DFT results

rhombohedral YGd3O6 [R-3, rhombohedral], 600 K by r2SCAN → κ_L along a 5.1 W/m-K, κ_L along b 5.1 W/m-K, κ_lat (c axis) 4.6 W/m-K
Ba2CaAmO6 [P21/c] by r2SCAN → net magnetic moment μ 0.30 Bohr magnetons per atom
Mg4Ni6Ge2AsO16 [R3m], double counting: following, bands: r2scan, kelvin: 600, wavelength: 5000 by r2SCAN+DMFT at 600 K with no U on the anions, paramagnetic, from the conductivity under 0.5 eV → DMFT plasma energy from the partial conductivity sum rule with a cutoff of 0.5 eV 1.95 eV
tetragonal CrMo2Ge [P42/mmc, tetragonal] by r2SCAN → electron occupation of the 4p subshell per germanium atom 2.9, occupied Ge 4p band centre relative to E_F -4.32 eV
orthorhombic ZnCu3 [Imm2, orthorhombic] by r2SCAN → V_zz(Zn) 1.03 ×10²¹ V/m², quadrupole asymmetry parameter for zinc 0.67, absolute value of eQV_zz/h at the zinc nucleus 3.04 MHz, highest Zn NQR frequency 0.850 MHz
2H-niobium disulfide, spin-restricted by r2SCAN+D4 → mass density 4.44 g/cm3, total DOS at the Fermi energy 0.919 per eV per atom [observed: NbS2 (hexagonal, P63/mmc): density 4.41 g/cm³]
BiCoSe [P213], Co vacancy, in the growth that favours it most by r2SCAN with HSE06 band edges (remark: further charges may be stable) → energy of defect formation with the Fermi level at the gap centre 1.05 eV
interface between ScZn and 3C-SiC(110) by r2SCAN with HSE06 band edges (remark: this method failed its lab check) → Schottky barrier Φ_n 0.64 eV, Schottky barrier Φ_p 1.59 eV
orthorhombic WTaN2 [Pmn21, orthorhombic] by HSE06 → DOS within ~0.2 eV of E_F 0.372 states/eV per atom
tetragonal Al3PtSc4 [P4/mmm, tetragonal] by r2SCAN → computed band-gap energy 0.00 eV
tetragonal HfSiO4 (hafnium silicate) [I41/amd, tetragonal], silicon–lanthanum defect pair (Si_Hf–La_Hf) by HSE06 (remark: the host may rearrange around Si_Hf(+2)) → complex binding energy (p-type limit, E_F = E_v, positive = bound) 0.46 eV
rhombohedral Y2ZnGeO6 [R-3, rhombohedral] by GW (G₀W₀@r2SCAN) → computed band-gap energy 6.06 eV
Mg2ZrRh [P4mm], (110) surface, 6.9 Å film by rMS-RPBEl → DOS within ~0.2 eV of E_F 0.703 states/eV per atom
trigonal ordered MgTe0.5Se0.5 [P3m1, trigonal], negative charge carriers (e⁻) by HSE06 + spin-orbit coupling → max. power factor/τ (T = 300 K) 1.9 ×10¹⁰ W/(m K² s), max. power factor/τ (T = 600 K) 5.2 ×10¹⁰ W/(m K² s), max. power factor/τ (T = 900 K) 9.3 ×10¹⁰ W/(m K² s)
CuAlHfS4 [Imma] by r2SCAN → shear modulus G 42.4 GPa, Young's modulus 110 GPa, Poisson's ratio 0.30, mass density 5.01 g/cm3, hydrostatic bulk modulus 91.9 GPa, universal anisotropy index A^U 0.60
orthorhombic Rh6CoMo5 [Immm, orthorhombic] by r2SCAN → net magnetic moment μ 0.16 Bohr magnetons per atom
hexagonal FeV3Nb2 [P63/mmc, hexagonal] by r2SCAN + spin-orbit coupling → Nb orbital moment for magnetization along the c axis -0.002 μ_B, V orbital moment for magnetization along the c axis -0.003 μ_B, orbital moment μ_L of Nb for spins parallel to the a axis 0.003 μ_B, orbital moment μ_L of V for spins parallel to the a axis -0.005 μ_B
orthorhombic GaScZnO4 [Imma, orthorhombic] by r2SCAN → E_hull 54 meV per atom, cohesive energy per atom 5.38 eV atom⁻¹, mass density 5.22 g/cm3
cubic Pd4MgY [F-43m, cubic] by r2SCAN → plasma energy 4.23 eV, Fermi-surface rms average of v_F 5.51 ×10⁵ m/s, ρ_0λ product 15.8 ×10⁻¹⁶ Ω m²
hexagonal CrN2 (chromium dinitride) [P-6m2, hexagonal] by PET-OMat-S+D3(BJ) (machine-learned potential) → E_f -0.46 eV atom⁻¹
Sc4Mg3Au [P4/mmm] by r2SCAN → bulk modulus K 62 GPa
trigonal Co2RaF6 [P-31m, trigonal] by r2SCAN+U → E_hull 37 meV per atom, mass density 5.16 g/cm3, ΔH_f (incl. SOC) -2.921 eV atom⁻¹
monoclinic HfS3 (hafnium trisulfide) [P21/m, monoclinic], +5.4% [100]/[010] shear strain by r2SCANh → computed band-gap energy 1.77 eV [observed: unstrained HfS3 (monoclinic P2_1/m, P21/m): band gap 2.45 eV (single crystal, UV-VIS absorption)]
Cu2HgSiSe2S2 [C2], at 300 K by r2SCAN → single-grain lattice thermal conductivity κ_l (a axis, 100 nm grain) 0.73 W/m-K, single-grain lattice thermal conductivity κ_l (b axis, 100 nm grain) 0.88 W/m-K, grain-interior phonon thermal conductivity parallel to c at 100 nm grain size 0.94 W/m-K
hexagonal Rh2SrSi [P63/mmc, hexagonal] by r2SCAN → spectral reflectance R(λ) at 450 nm 50 %, spectral reflectance R(λ) at 550 nm 60 %, spectral reflectance R(λ) at 633 nm 59 %, spectral reflectance R(λ) at 650 nm 59 %
tetragonal Co8Fe [I4/mmm, tetragonal], uniaxial strain ∥ [100]: +1.6%, transverse dimensions constant by PBEsol → DOS within ~0.2 eV of E_F 1.059 states/eV per atom, spin polarization P close to the Fermi level -70.47 %, max. atomic spin moment m_s 2.572 μ_B, uniaxial stress (+ tensile, − compressive) 6.064 GPa
tetragonal Pt9Ti2Sc [P4/mmm, tetragonal] by r2SCAN (remark: metallic, and in good metals electrons carry most of the heat) → ratio of bulk modulus to shear modulus 2.18, longitudinal wave velocity 4.79 km/s, v_t 2.56 km/s, average sound velocity 2.85 km/s, Debye temperature (Θ_D) 342 K, κ_L,min 0.89 W/m-K
monoclinic Cu4GaY3O8 [C2/m, monoclinic] by SOGGA11 (remark: doubtful: it includes the strain energy of another functional's geometry) → E_f -1.69 eV atom⁻¹
α-W(110)/BaB2Se6(001) stack by r2SCAN+rVV10 with HSE06 band edges (remark: this method failed a lab check: a barrier's change between two metals on one substrate) → Schottky barrier Φ_n 1.61 eV, Schottky barrier Φ_p 0.98 eV
monoclinic BiPb2RbCl8 [P2/m, monoclinic] by r2SCAN shifted to the HSE06 gap + spin-orbit coupling → refractive index at 33° from [001] at a wavelength of 589 nm 2.07, refractive index n_b at 589 nm 2.11, n(589 nm) at 34° from the a axis 2.18
Na2ScInO4 [P2/m] by r2SCAN → average net Bader charge per Na atom 0.86 e, average net Bader charge per Sc atom 2.07 e, average net Bader charge per In atom 1.87 e, average net Bader charge per O atom -1.42 e
trigonal SnHf2S5Se [P3m1, trigonal] by rev-vdW-DF2 → threshold energy for strong absorption (10 per micrometer) 1.752 eV, reflectance at 589 nm 40.31 %, index of refraction n for 589 nm light 3.937, extinction coefficient k at 589 nm 1.416, index of refraction n for 193 nm light 2.325, extinction coefficient k at 193 nm 2.404